Simulation summary

r²SCAN gives Cu2In2TeS3 in C2 a constant-volume heat capacity at 50 K of 69.6 J/(mol K), a constant-volume heat capacity at 100 K of 125.6 J/(mol K), a constant-volume heat capacity at 200 K of 172.8 J/(mol K), a constant-volume heat capacity at 298 K of 186.4 J/(mol K), a constant-volume heat capacity at 600 K of 196.0 J/(mol K) and a constant-volume heat capacity at 1000 K of 198.4 J/(mol K).

r²SCAN+rVV10 predicts that ZnCd$_2$Se$_2$S in Cmc2$_1$, no. 36 has a constant-volume heat capacity at 50 K of 56.4 J/(mol K), a constant-volume heat capacity at 100 K of 100.2 J/(mol K), a constant-volume heat capacity at 200 K of 132.6 J/(mol K), a constant-volume heat capacity at 298 K of 141.6 J/(mol K), a constant-volume heat capacity at 600 K of 147.6 J/(mol K) and a constant-volume heat capacity at 1000 K of 148.8 J/(mol K).

r²SCAN predicts that a-Co$_{61}$Ga$_{20}$Zr$_{19}$ (remark: a learned potential made the glass) has a vibrational entropy S$_{vib}$ at room temperature of 4.02 k_B per atom and an E$_{ZPE}$ of 31.4 meV per atom.

r²SCAN+U predicts that lanthanum vanadite (LaVO3) in P2$_1$/c, no. 14 has a vibrational entropy at 50 K of 7.0 J/(mol K), a vibrational entropy at 100 K of 26.5 J/(mol K), a vibrational entropy at 200 K of 69.0 J/(mol K), a vibrational entropy at 298 K of 105.5 J/(mol K), a vibrational entropy at 600 K of 182.5 J/(mol K) and a vibrational entropy at 1000 K of 244.0 J/(mol K).

r²SCAN predicts that PdScSr in P4/nmm, no. 129 has an E above hull of 68 meV per atom, a crystal binding energy relative to isolated atoms of 3.85 eV atom⁻¹, a density of states at the Fermi energy of 0.91 per eV per atom, a band-structure Sommerfeld coefficient γ$_{band}$ of 6.42 mJ/(mol K²) and a ρ of 4.72 g cm⁻³.

PBEsol+DMFT gives the (001) surface of NbIr in P21/m (9.8 Å film) a γ of 4.104 mJ/(mol K²).

r²SCAN gives FeScGe in P$\bar{6}$2m, no. 189 a constant-volume heat capacity at 50 K of 14.7 J/(mol K), a constant-volume heat capacity at 100 K of 42.3 J/(mol K), a constant-volume heat capacity at 200 K of 63.9 J/(mol K), a constant-volume heat capacity at 298 K of 69.6 J/(mol K), a constant-volume heat capacity at 600 K of 73.5 J/(mol K) and a constant-volume heat capacity at 1000 K of 74.4 J/(mol K).

r²SCAN gives copper pyrovanadate (Cu2V2O7) in Fdd2, no. 43 a vibrational entropy at 50 K of 24 J/(mol K), a vibrational entropy at 100 K of 69 J/(mol K), a vibrational entropy at 200 K of 160 J/(mol K), a vibrational entropy at 298 K of 233 J/(mol K), a vibrational entropy at 600 K of 393 J/(mol K) and a vibrational entropy at 1000 K of 525 J/(mol K).

r²SCAN predicts that ordered Hf$_{0.2}$Zr$_{0.8}$Ru in P4/mmm, no. 123 has an E above hull of 1 meV per atom, a crystal binding energy relative to isolated atoms of 6.81 eV atom⁻¹, a density of states at the Fermi energy of 0.26 per eV per atom, a band-structure Sommerfeld coefficient γ$_{band}$ of 1.22 mJ/(mol K²), a ρ of 10.12 g cm⁻³ and a formation energy with SOC of -0.750 eV atom⁻¹.

r²SCAN+rVV10, quasi-harmonic to first order, at constant pressure, with the electrons' part, if any predicts that Bi$_2$Mg$_2$Ba in P$\bar{3}$m1, no. 164 has a r2SCAN-calculated heat capacity Cp at room temperature of 122.0 J/(mol K).

r²SCAN predicts that ErVO4 in I41/a has a constant-volume heat capacity at 50 K of 16.2 J/(mol K), a constant-volume heat capacity at 100 K of 46.2 J/(mol K), a constant-volume heat capacity at 200 K of 87.6 J/(mol K), a constant-volume heat capacity at 298 K of 110.4 J/(mol K), a constant-volume heat capacity at 600 K of 136.2 J/(mol K) and a constant-volume heat capacity at 1000 K of 144.6 J/(mol K).

PBEsol+DMFT predicts that vanadium monosulfide (VS) in Pnma, no. 62 ((010) biaxial strain, ε = -2.4%) has a γ of 6.024 mJ/(mol K²).

r²SCAN predicts that InGa3Al2As6 in Pmm2 has a lowest zone-center optical phonon frequency (negative if imaginary) of 49.12 cm-1, a mean coefficient of linear thermal expansion at room temperature of 5.219 10⁻⁶/K, a heat-capacity-weighted average of the mode Grüneisen parameters at room temperature of 0.691, a heat capacity at constant pressure (300 K) of 275.4 J/(mol K) and a third-law entropy at 298.15 K of 379.9 J/(mol K).

Measurements on SnNi3 (P63/mmc) find a Sommerfeld coefficient of 9 mJ/(mol K²) (from the heat capacity, on a polycrystal). PBEsol+DMFT gives hexagonal SnNi$_3$ a γ of 6.888 mJ/(mol K²).

PBEsol+DMFT gives Ti$_2$MgB$_6$ in P6/mmm, no. 191 (same cell size and shape as MgSc$_2$B$_6$) a γ of 5.715 mJ/(mol K²).

r²SCAN, harmonic predicts that V$_3$Ta$_2$Si$_3$ in I4cm, no. 108 has an upper-to-lower edge frequency ratio of the lowest phonon band gap (r2SCAN, 1 if no gap) of 1.14, a zero-point energy (r2SCAN) of 50.4 meV per atom and a vib. entropy (298 K, r2SCAN) of 184.8 J/(mol K).